The electron affinity of the Zr atom is 0.43 eV.

What is the electron affinity of Ti? It is 0.076 eV.

In the gas phase, Nb has an electron affinity of 0.92 eV as a free atom.

The electron affinity of Ge is 1.23 eV.

Tables give the electron affinity of Te as 1.97 eV.

The element Ag has an electron affinity of 1.30 eV.